First-principles data

* Tl4Ba3O5 (space group R3m, No. 160): r²SCAN+rVV10 formation energy -1.75 eV/atom
* LuMnZrF9 (space group P3m1, No. 156): r2SCAN meta-GGA formation energy -3.82 eV/atom
* Zr2TiC3 (space group P-3m1, No. 164): DFT (PBE) formation energy -0.86 eV/atom
* AgCl (space group P3m1): r2SCAN meta-GGA formation energy -0.60 eV/atom; vs experiment: AgCl (cubic, Fm-3m): formation enthalpy -127 kJ/mol (298 K)
* KScSe2 (space group R-3m, No. 166): DFT (PBEsol) formation energy -1.64 eV/atom
* Rb2PdP2 (space group Cmcm, No. 63): r²SCAN+rVV10 formation energy -0.62 eV/atom
* ordered Hf0.25Zr0.75N (space group P-6m2, No. 187): PET-OMAD-S (machine-learned potential) formation energy -1.93 eV/atom
* KMnCrF6 (space group F-43m, No. 216): DFT (PBE) formation energy -2.63 eV/atom
* Al3PSb2 (space group I-4m2, No. 119): PET-OMAD-S (machine-learned potential) formation energy -0.22 eV/atom
* Si2CGe (space group R3m, No. 160): BLYP (remark: doubtful: it includes the strain energy of another functional's geometry) formation energy 0.46 eV/atom
* MoZr3N4 (space group P-6m2): DFT (PBEsol) formation energy -1.43 eV/atom
* SrBeSi (space group Imma, No. 74): r2SCAN meta-GGA formation energy -0.16 eV/atom
* Li3Si (space group Cmmm, No. 65): DFT (PBE) formation energy -0.21 eV/atom
* ZnGaSiN3 (space group Cc): HSE06 hybrid DFT formation energy -0.76 eV/atom
* BaCaTe2S6 (space group R3): r²SCAN+rVV10 formation energy -0.97 eV/atom
* Ti2MoRu (space group P4/mmm, No. 123): DFT (PBE) formation energy -0.42 eV/atom
* AgCuTeBr6 (space group R3, No. 146): r²SCAN+D4 formation energy -0.39 eV/atom
* Ti2YN (space group P63/mmc, No. 194): DFT-LDA (remark: doubtful: it includes the strain energy of another functional's geometry) formation energy -1.00 eV/atom
* NbCu2Ir (space group P4/mmm, No. 123): PET-MAD-S 1.6 (machine-learned potential) formation energy -0.06 eV/atom
* Na4Si2As2O3 (space group P321, No. 150): DFT (PBE) formation energy -1.42 eV/atom
* Ti2FeNi (space group Fm-3m, No. 225): DFT (PBE) formation energy -0.37 eV/atom; vs experiment: Ti2FeNi (alloy, Pm-3m): formation enthalpy -136.8 kJ/mol (300 K, solution calorimetry in liquid Al)
* Ni3N (space group P6322, No. 182): DFT-LDA (remark: doubtful: it includes the strain energy of another functional's geometry) formation energy -0.26 eV/atom
* Pt5InSi (space group P4/mmm, No. 123): r2SCAN meta-GGA formation energy -0.60 eV/atom
* BaPdO3 (space group P63/mmc, No. 194): DFT (PBE) formation energy -1.45 eV/atom
* HfTeSe2 (space group P21/m, No. 11): r²SCAN+rVV10 formation energy -1.05 eV/atom
* CaBeSiO4 (space group Cc, No. 9): r2SCAN meta-GGA formation energy -3.18 eV/atom
* Ti2HfCN2 (space group I4/mmm, No. 139): r2SCAN meta-GGA formation energy -1.61 eV/atom
* Hg10Te9 (space group P3m1, No. 156): r2SCAN meta-GGA formation energy -0.17 eV/atom
* Dy2TiAl3 (space group R-3m, No. 166): r2SCAN meta-GGA formation energy -0.50 eV/atom
* BaPd2SbF (space group P4/nmm, No. 129): r²SCAN+rVV10 formation energy -1.41 eV/atom
* PaFe2Si2 (space group I4/mmm, No. 139): DFT (PBE) formation energy -0.69 eV/atom
* YOI (space group P4/nmm, No. 129): r2SCAN meta-GGA formation energy -3.01 eV/atom